When Zn-site Al (AlZn) in MgCd₂ZnTe₄ (I4̄) is calculated with r2SCAN+rVV10 with HSE06 band edges, the (+1/0) level relative to the valence band maximum is 2.12 eV and the (+1/0) level's depth below the conduction band minimum is 0.02 eV.
When a neutral Lu self-interstitial (Luᵢ) in Ra₂LuSbO₆ (Fm3̄m) (30 atoms per supercell, pure elements as reference) is calculated with PBEsol (remark: doubtful), the formation energy E_f is 7.30 eV.
When Cr3C2 (Pnma) is measured, the bulk modulus is 292 GPa (powder, synchrotron XRD in a diamond anvil cell to 44.5 GPa). We ran r2SCAN on Cr₃C₂ (Cmcm) and found that its wavenumber shift per unit pressure of the highest-lying mode is 2.0 cm-1/GPa, its mode Grüneisen parameter γ(ω_max) is 0.70, its lowest mode Grüneisen parameter γi, excluding modes below 50 cm-1 is -0.29 and its K0 is 234 GPa.
When AgZnGaSe₃ (Cm) is calculated with HLE17, the calculated band gap is 0.81 eV.
We ran r2SCAN + spin-orbit coupling on CB electrons in NaTbO₂ (I4₁/amd) and found that its maximum PF/τ at room temperature with a Seebeck coefficient of at least 100 μV/K in magnitude is 5.5 ×10¹⁰ W/(m K² s).
When PtRuO₄ (I4₁md) is calculated with r2SCAN, the stiffness matrix element C11 is 508 GPa, the stiffness matrix element C12 is 42.1 GPa, the stiffness matrix element C13 is 190 GPa, the stiffness matrix element C33 is 580 GPa, the stiffness matrix element C44 is 110 GPa and the stiffness matrix element C66 is 20.5 GPa.
When Ir2TiSi (Cmcm) is calculated with r2SCAN, the occupation n_5d per Ir atom is 8.0, the centre of gravity of the occupied Ir 5d states with respect to the Fermi energy is -3.92 eV, the occupation n_3d per Ti atom is 2.8, the centre of gravity of the occupied Ti 3d states with respect to the Fermi energy is -3.00 eV, the occupation n_3p per Si atom is 2.9 and the centre of gravity of the occupied Si 3p states with respect to the Fermi energy is -5.47 eV.
We ran r2SCAN+rVV10 on YP(100) on top of CuAu₃(100) and found that its W_sep is 1.80 J/m², its shortest interatomic distance across the interface is 2.61 Å and its work function of the film minus that of the substrate is -0.929 eV.
We ran HSE06 on Cu₂CdGeS₄ (I4̄2m) and found that its high-frequency dielectric constant is 6.74, its refractive index is 2.60, its optical anisotropy Δn is 0.059, its normal-incidence reflectance below the band gap is 0.197 and its electronic polarizability is 24.8 Å³ per formula unit.
We ran r2SCAN+rVV10 on MnSnS₄ (P2/m) (remark: without LO-TO splitting) and found that its maximum zone-center phonon frequency (no LO-TO splitting) is 360 cm⁻¹.
We ran r2SCAN with HSE06 band edges on B-site Be (BeB) in Sr₂BN₂F (Pnma) and found that its unpaired-spin count for q = 0 is 1 and its unpaired-spin count for q = -1 is 0.00.
We ran r2SCAN on MgPd₂CuGa₂ (P3̄m1) and found that its C_abs/V of a small sphere in water (400–700 nm) is 27 μm²/μm³ and its C_abs/V of a small sphere in water (700–1350 nm) is 2.6 μm²/μm³.